## C4H5N3S (space group P-1)
r2SCAN+rVV10 results
per-atom electron population of the occupied S(3p) states: 4.0
barycentre of the filled part of the S 3p band referenced to the valence band edge E_v: -2.56 eV

## orthorhombic CoZr₆N₄ (space group Cmcm, #63)
r2SCAN meta-GGA results
slope of ln(magnetic moment) vs. ln(volume): 8.30
B: 200 GPa

## orthorhombic LuWO₄ (space group Cmmm, #65)
r2SCAN meta-GGA results
K_0: 207 GPa

## rhombohedral ScInO₃ (space group R3̄, #148), N at the O position (NO)
r2SCAN with HSE06 band edges results
remark: further charges may be stable
emission linewidth at 300 K for electron capture by the 0 charge state: 0.59 eV

## orthorhombic NaAl₄Mo₃Re₄O₂₇ (space group Pmc2₁, #26), (210)-oriented surface
r2SCAN meta-GGA results
surface energy per unit area: 1.0 J/m^2

## rhombohedral Na₃HgF₆ (space group R3, #146)
r2SCAN+D3(BJ)-ATM results
remark: doubtful: the average over energy may be far from the value at the Fermi level itself, and can even change the other way
density of states within about 0.2 eV of the Fermi energy: 1.018 states/eV per atom

## rhombohedral Fe₂PtNi (space group R3̄m, #166), (112̄0)-oriented surface, 5.2 Å thin film
HSE12s results
vacuum work function: 4.2 eV

## triclinic YbBe₂H₆ (space group P1̄, #2)
r2SCAN meta-GGA results
reflectance at a wavelength of 450 nm: 10 %
reflectance at a wavelength of 550 nm: 11 %
reflectance at a wavelength of 633 nm: 12 %
reflectance at a wavelength of 650 nm: 12 %

## monoclinic CaSb₂F₈ (space group C2/m, #12), (201̄)-oriented surface, terminated by F over F, from the bulk band edges
r2SCAN+rVV10 results
surface electron affinity: 1.6 eV

## rhombohedral Ac₆US₁₂ (space group R3̄, #148)
r2SCAN+rVV10 results
per-atom electron population of the occupied Ac(6d) states: 1.7
per-atom electron population of the occupied Ac(5f) states: 0.5
barycentre of the filled part of the Ac 5f band referenced to the valence band edge E_v: -2.22 eV
per-atom electron population of the occupied U(6d) states: 2.8
per-atom electron population of the occupied U(5f) states: 2.8
barycentre of the filled part of the U 5f band referenced to the valence band edge E_v: -1.38 eV

## orthorhombic Na₂MgCl₄ (space group Pbam, #55)
diffusion Monte Carlo on cohesion (with LDA's fixed nodes, against r2SCAN) results
ΔE_coh (DMC − DFT): 0.03 eV per atom

## chalcopyrite CdSiSb₂
strained cells' levels (r2SCAN, without spin-orbit coupling) results
valence-band deformation potential: 1.4 eV

## hexagonal Li₃Sc₃SnGe₂ (space group P6̄2m, #189)
HSE06 hybrid DFT results
theoretical E_g^SOC: 0.00 eV

## monoclinic Rb₃Bi₂Br₉ (space group P2₁/c, #14)
r2SCAN+rVV10 results
theoretical electronic band gap: 3.1 eV
observed: Rb3Bi2Br9 (orthorhombic, Pnma): band gap = 2.62 eV

## orthorhombic MgSn₂O₃ (space group Pmmn, #59), 2D sheet, thickness of 2 layers
r2SCAN+D3(BJ) results
m_h* (harmonic average over directions): 0.667 m_0

## La5MgSn3 (space group P63/mcm)
r2SCAN meta-GGA results
per-atom electron population of the occupied La(5d) states: 2.2
normalized first moment of the occupied La 5d projected density of states about E_F: -1.49 eV
per-atom electron population of the occupied La(4f) states: 0.1
normalized first moment of the occupied La 4f projected density of states about E_F: -1.02 eV
per-atom electron population of the occupied Sn(5s) states: 1.4
normalized first moment of the occupied Sn 5s projected density of states about E_F: -6.94 eV

## monoclinic SrZnWO₅ (space group C2/c, #15)
r2SCAN meta-GGA results
ΔE_f: -2.5 eV per atom

## tetragonal Y₂MgZrN (space group P4/mmm, #123)
r2SCAN meta-GGA results
density of states at the Fermi level: 0.61 per eV per atom

## tetragonal ScMgIr₂ (space group P4/mmm, #123)
r2SCAN meta-GGA results
spectral width of the hyperbolic regime: 0.00 eV
average interband dielectric loss factor ε″ over the 800–2500 nm band: 12

## rhombohedral Fr₄HgAs₂ (space group R3̄m, #166)
r2SCAN+rVV10 results
electric field gradient V_zz at As: 14.4 ×10²¹ V/m²
electric field gradient asymmetry η at the arsenic nucleus: 0.00
As NQCC (absolute value): 108 MHz
highest nuclear quadrupole resonance frequency of arsenic: 54.1 MHz

## Y3PtIn5 (space group P-62m)
r2SCAN meta-GGA results
average Bader charge of Y: 1.61 e
average Bader charge of Pt: -1.73 e
average Bader charge of In: -0.62 e

## rhombohedral Rb₂ZrCl₆ (space group R3̄, #148), under biaxial strain of +1.2% in the (112̄0) plane
r2SCAN+D3(BJ) results
cell volume per atom: 29 Å^3/atom
observed: unstrained Rb2ZrCl6 (Fm-3m): volume = 29.29 Å³/atom (diffraction)

## orthorhombic KNiUSe₃ (space group Cmcm, #63)
r2SCAN+rVV10 results
magnitude of the Ni spin magnetic moment with spin-orbit coupling: 0.78 μ_B
magnitude of the U spin magnetic moment with spin-orbit coupling: 1.77 μ_B
total m_s (with SOC): 0.91 μB per formula unit

## monoclinic Cu₂CdSiO₄ (space group C2/m, #12)
HSE06 hybrid DFT results
wavenumber of the lowest-lying optical phonon at the Brillouin zone centre (negative if imaginary): 95.54 1/cm